Crystal & Space group & Case & Method & Remark & Result & experiment \\
\hline
monoclinic magnesium silicon nitride & Cm, no. 8 & - & r²SCAN & doubtful & mean electron effective mass 0.62 m_e & - \\
hexagonal Tb$_{5}$Ru$_{19}$P$_{12}$ & P-62m, no. 189 & - & r²SCAN & - & mean Bader basin volume (Tb) 15.2 Å³; mean Bader basin volume (Ru) 15.4 Å³; mean Bader basin volume (P) 13.7 Å³ & - \\
monoclinic ZrTeS$_{4}$ & P2/m, no. 10 & - & rev-vdW-DF2 & doubtful & hole mass (harmonic mean over directions) 0.203 m_e & - \\
rhombohedral RbCeSe$_{2}$ & R-3m, no. 166 & - & r2SCAN+rVV10 & - & field gradient Vzz (Rb) -4.07 ×10²¹ V/m²; field gradient's asymmetry (Rb) 0.00; quadrupole coupling size (Rb) 13.2 MHz; highest NQR line (Rb) 6.58 MHz; field gradient Vzz (Se) 0.47 ×10²¹ V/m²; field gradient's asymmetry (Se) 0.04 & - \\
amorphous Si17Te83 & - & - & r2SCAN+rVV10 & a learned potential made the glass & mean Born charge (Si) 2.00 e; mean Born charge (Te) -0.41 e & - \\
orthorhombic caesium metavanadate & Pbcm, no. 57 & temperature: 300 & r²SCAN & - & lattice thermal conductivity in its best direction at 300 K by the Boltzmann equation in r2SCAN 1.68 W/(m K); mean lattice thermal conductivity with one isotope of each element at 300 K by the Boltzmann equation in r2SCAN 0.92 W/(m K); share of the heat-carrying phonons' scattering that is by four-phonon collisions at 300 K by the Boltzmann equation in r2SCAN 34.5 %; free path beyond which half of the heat is carried at 300 K by the Boltzmann equation in r2SCAN 2.1 nm; lattice thermal conductivity along a at 300 K by the Boltzmann equation in r2SCAN 0.44 W/(m K); lattice thermal conductivity along b at 300 K by the Boltzmann equation in r2SCAN 0.62 W/(m K) & - \\
rhombohedral Ag$_{8}$BiTe$_{6}$ & R-3, no. 148 & - & r2SCAN+rVV10 & - & resistivity times mean free path along worst axis 102 ×10⁻¹⁶ Ω m² & - \\
tetragonal Pd$_{9}$Ag$_{2}$Au & P4/mmm, no. 123 & - & r²SCAN & - & computed band gap 0.00 eV & - \\
chalcostibite copper antimony disulfide & Pnma, no. 62 & - & PET-OMat-S+D3(BJ) (machine-learned potential) & - & volume 20.1 Å³/atom & volume 20.69 Å³/atom (diffraction) \\
monoclinic NiRh$_{5}$In$_{6}$ & P2/m, no. 10 & - & r²SCAN & - & mean Bader charge (Ni) -0.26 e; mean Bader charge (Rh) -0.71 e; mean Bader charge (In) 0.63 e & - \\
ABW-type RbAlSiO$_{4}$ & - & - & r²SCAN & signs depend on the cell's orientation & piezoelectric stress coefficient (e15) 0.24 C/m²; piezoelectric stress coefficient (e24) 0.19 C/m²; piezoelectric stress coefficient (e31) 0.00 C/m²; piezoelectric stress coefficient (e32) 0.01 C/m²; piezoelectric stress coefficient (e33) -0.35 C/m² & - \\
La2Pd3Al4Si & P-4m2 & - & r²SCAN & - & electrons per atom (filled shells, Al 3p) 2.1; band centre from the Fermi level (filled shells, Al 3p) -2.82 eV; electrons per atom (filled shells, Si 3p) 2.9; band centre from the Fermi level (filled shells, Si 3p) -3.55 eV & - \\
lutetium oxybromide & - & ultrathin sheet, two monolayers in the same orientation, bromine above lutetium & r2SCAN+D3(BJ) & - & electron affinity 3.20 eV & - \\
orthorhombic TaNbW & Fmm2, no. 42 & - & r²SCAN & - & states at the Fermi level per eV per atom of its element (Ta 5d) 0.92; states at the Fermi level per eV per atom of its element (Nb 4d) 0.86; states at the Fermi level per eV per atom of its element (W 5d) 0.61 & - \\
cubic HfTaAl$_{4}$ & F-43m, no. 216 & - & r²SCAN & - & nearest neighbours (Al–Al) 2.58 Å; nearest neighbours (Hf–Al) 3.03 Å; nearest neighbours (Ta–Al) 3.03 Å & - \\
orthorhombic CaMg$_{4}$Ag & Pmma, no. 51 & - & r²SCAN & - & bulk modulus 39 GPa & - \\